* monoclinic YSeO3F(001) (space group P2_1/c), slab thickness = 7.0 Å: vdW-DF3-opt2 surface electron affinity χ 2.20 eV
* Ba8NiAu2 (space group C2/m): r2SCAN+rVV10 center-to-center distance between adjacent layers in the bulk 7.81 Å, shortest interatomic distance between layers 4.51 Å
* MgCd2Se2S (space group Cmc21), holes: HSE06+SOC maximum PF/τ at 300 K 6.9 ×10¹⁰ W/(m K² s), maximum PF/τ at 600 K 18 ×10¹⁰ W/(m K² s), maximum PF/τ at 900 K 31 ×10¹⁰ W/(m K² s)
* trigonal Ag2Te (space group P-3m1): r2SCAN+rVV10 pressure derivative of the band gap -25.7 meV/GPa, theoretical bandgap volume deformation potential α_V 0.83 eV, theoretical direct-gap volume deformation potential a_V 0.83 eV, bulk modulus (K) 32.3 GPa [lab value: Ag2Te (monoclinic beta-Ag2Te, P21/c): bulk modulus 66.48 GPa (powder, 300 K, high-pressure XRD)]
* tetragonal PrNi2Ge2 (space group I4/mmm): r²SCAN ρλ along the worst axis 12.7 ×10⁻¹⁶ Ω m²
* rhombohedral SnSi7C2Ge6 (space group R3m), (0001) in-plane biaxial strain of +1.6%: r²SCAN V/N 19.7 Å³/atom
* tetragonal CoNiAgAl3 (space group I4/mmm), I4/mmm configuration, 80% heteroatomic pairs: LDA density of states within about 0.4 eV of the Fermi energy 0.488 states/eV per atom
* tetragonal Sc3Cu2Au (space group P4/mmm): r²SCAN V/N 17.8 Å³/atom
* orthorhombic CuZn2Ga (space group Cmcm): r²SCAN unscreened intraband plasma energy 7.04 eV, minimum Drude plasma frequency over polarization directions 5.28 eV, lowest-energy plasmon 13.60 eV, localized surface plasmon resonance quality factor −ε_1/ε_2 at 633 nm 0.17, percentage of solar radiation absorbed by an opaque slab 29 %, T_vis of a 10 nm film 8 %
* tetragonal Cu2ZnO4 (space group I4_1/a): r2SCAN+U V/N 9.7 Å³/atom
* FePd2Cu (space group I4/mmm): r2SCAN+SOC anisotropy constant K -0.72 MJ/m³, magnetocrystalline energy -0.24 meV per magnetic atom, spin magnetization μ₀M 0.85 T
* Ga2UBr6 (space group P21/c): r2SCAN+U U-site μ_spin magnitude (incl. SOC) 1.84 Bohr magnetons, net spin magnetisation including spin-orbit coupling 1.91 μB per formula unit
* orthorhombic CsPrZnTe3 (space group Cmcm): r2SCAN+rVV10 centroid of the Cs-projected phonon DOS 54 cm⁻¹, centroid of the Pr-projected phonon DOS 98 cm⁻¹, centroid of the Zn-projected phonon DOS 119 cm⁻¹, centroid of the Te-projected phonon DOS 96 cm⁻¹
* hexagonal Ca5CuSi3 (space group P6_3/mcm): r²SCAN magnetic moment 0.00 Bohr magnetons per atom
* amorphous Co47B27Fe13Hf13: r²SCAN (remark: a learned potential made the glass) mass density (ρ) 9.469 g/cm^3, ΔE_form -0.142 eV per atom
* SrAg10In2 (space group Fmmm): r²SCAN imaginary part of the interband dielectric function at 0.5 eV 118, imaginary part of the interband dielectric function at 0.75 eV 83, imaginary part of the interband dielectric function at 1 eV 52, imaginary part of the interband dielectric function at 1.25 eV 29, imaginary part of the interband dielectric function at 1.5 eV 20, imaginary part of the interband dielectric function at 2 eV 9.4
* amorphous silicon calcium aluminum oxide (Si0.56Ca0.32Al0.12O1.62): r2SCAN+rVV10 (remark: a learned potential made the glass) average Z*(Al) 2.66 e, average Z*(Ca) 2.35 e, average Z*(O) -1.72 e, average Z*(Si) 3.06 e
* monoclinic Li36Ni9Ge2O31 (space group C2): r2SCAN+U (remark: the magnetic order is undecided) magnetic moment 0.23 Bohr magnetons per atom
* monoclinic NaCr3O8(112) (space group C2/m), top layer O, then O: r2SCAN+U on-site magnetic moment μ of the outermost Cr atoms 0.03 Bohr magnetons
* HfTaVO6 (space group P42nm), at 600 K: r2SCAN+U a-axis lattice thermal conductivity of a single 100 nm grain 3.7 W m-1 K-1, κ_L along b in a single 100 nm grain 3.7 W m-1 K-1, c-axis κ_ph within one 100 nm crystallite 3.1 W m-1 K-1
* hexagonal CaMoN2 (space group P6_3/mmc): PBEsol lowest Γ-point phonon frequency excluding acoustic modes (imaginary reported as negative) 117.9 cm⁻¹
* tetragonal Mg2ZnN2 (space group I4/mmm): r²SCAN calculated density 2.97 g/cm^3, cohesive energy (E_coh) 3.57 eV per atom
* monoclinic Ca3RuO6 (space group P2_1/c): r²SCAN plasma frequency 0.74 eV, Fermi-surface rms average of v_F 0.85 ×10⁵ m/s, ρ_0λ product 84.0 ×10⁻¹⁶ Ω m², minimum plasma frequency 0.73 eV, ħω_p (max) 0.76 eV, ρ_0λ along the best axis 80.9 ×10⁻¹⁶ Ω m²
* orthorhombic SrYCuS3 (space group Cmcm): r²SCAN (remark: elastically unstable) calculated density 4.27 g/cm^3
* tetragonal Sr2TaNbO6 (space group P4/mmm): HSE12s density of states within about 0.4 eV of the Fermi energy 0.199 states/eV per atom
* monoclinic Y6PtSe3S2 (space group C2/m): r²SCAN plasma frequency 2.57 eV, Fermi-surface rms average of v_F 3.60 ×10⁵ m/s, ρ_0λ product 29.1 ×10⁻¹⁶ Ω m², minimum plasma frequency 1.90 eV, ħω_p (max) 3.01 eV, ρ_0λ along the best axis 22.8 ×10⁻¹⁶ Ω m²
* WMoTe2Se2 (space group P3m1): r2SCAN+rVV10 energy separation between the two highest valence bands 0.15 eV
* Na2WMoO6 (space group P21/c): r2SCAN+U zz component of the Mo electric-field-gradient tensor in its principal axis system -10.5 ×10²¹ V/m², EFG asymmetry parameter η at the Mo site 0.01, unsigned quadrupole coupling constant (QCC) of Mo 5.61 MHz, highest Mo NQR frequency 1.68 MHz
* monoclinic BaAmF5 (space group C2/c): r²SCAN largest sphere-integrated spin magnetic moment 5.46 Bohr magnetons
* trigonal CsInCdCl6 (space group P312): PBEsol elastic constant C33 17.90 GPa, elastic constant C44 6.40 GPa, VRH Poisson's ratio 0.336, polycrystalline longitudinal elastic wave velocity v_l 2.791 km/s, polycrystalline transverse sound velocity 1.387 km/s, Debye temperature Θ_D from the average sound velocity 144.4 K
* Na2Mn(CO3)2 (space group R-3): r2SCAN+U number of 3d electrons per manganese atom in filled states 5.2, barycentre of the filled part of the Mn 3d band referenced to the valence band edge E_v -2.06 eV, number of 2p electrons per carbon atom in filled states 1.4, barycentre of the filled part of the C 2p band referenced to the valence band edge E_v -6.91 eV, number of 2p electrons per oxygen atom in filled states 4.9, barycentre of the filled part of the O 2p band referenced to the valence band edge E_v -4.04 eV
* monoclinic HfO2 (space group C2/m): r²SCAN minimum hafnium–oxygen bond distance d_min 2.04 Å